Compound, Symmetry, System, Theory, Remark, Result, experiment
cubic Ba-Li compound BaLi3, "Fm-3m, #225", -, DFT (r2SCAN), -, density of electronic states g(E) within roughly 0.4 eV on either side of the Fermi level 0.853 states/eV per atom, -
hexagonal hafnium aluminum boride HfAl3B8, "P6/mmm, #191", -, PET-OMAD-S (machine-learned potential), -, elastic tensor component C44 54.06 GPa; highest Gamma-point phonon wavenumber of the calculated cell 948.9 cm⁻¹; excess enthalpy over a mechanical mixture of P6/mmm HfB2 and P6/mmm AlB2 40.49 meV/atom; Hill-averaged Poisson ratio 0.247; vL (polycrystal) 8.019 km s⁻¹; transverse sound velocity vt of the polycrystalline aggregate 4.646 km s⁻¹, -
cubic magnesium indium bromide MgInBr3, "Pm-3m, #221", -, r2SCAN+rVV10, -, ρ_calc 4.36 g/cc; formation energy with respect to competing phases 70 meV/atom; cohesive energy of the solid 3.03 eV atom⁻¹, -
L1₁-ordered PtCu, -, external pressure of 10 GPa, DFT (PBE), doubtful, density of electronic states g(E) within roughly 0.2 eV on either side of the Fermi level 0.395 states/eV per atom; Drude ħω_p (c-axis component) 5.146 eV, -
tetragonal FeSi2 (iron disilicide), "P4/mmm, #123", -, DFT (r2SCAN), -, plasmonic FOM (−Re ε/Im ε) at 633 nm 0.00; spectral reflectance at 633 nm 44 %; variation of reflectance R with polarisation at 633 nm 18 points; ratio of the second-largest to the largest principal plasma energy 0.85, -
rock salt thorium nitride, "Fm-3m, #225", -, DFT (r2SCAN), -, volume per atom 17.3 Å^3/atom, volume = 17.01 Å³/atom (diffraction)
AcMg3, Fm-3m, (110) surface, DFT (PBE), -, work function Φ 3.46 eV, -
CaBiO2Br, I4mm, -, "an optimally tuned hybrid (PBE-based, with a spin-orbit correction)", -, "offset of the lowest direct gap above the band gap, calculated with the optimally tuned hybrid 0.16 eV", -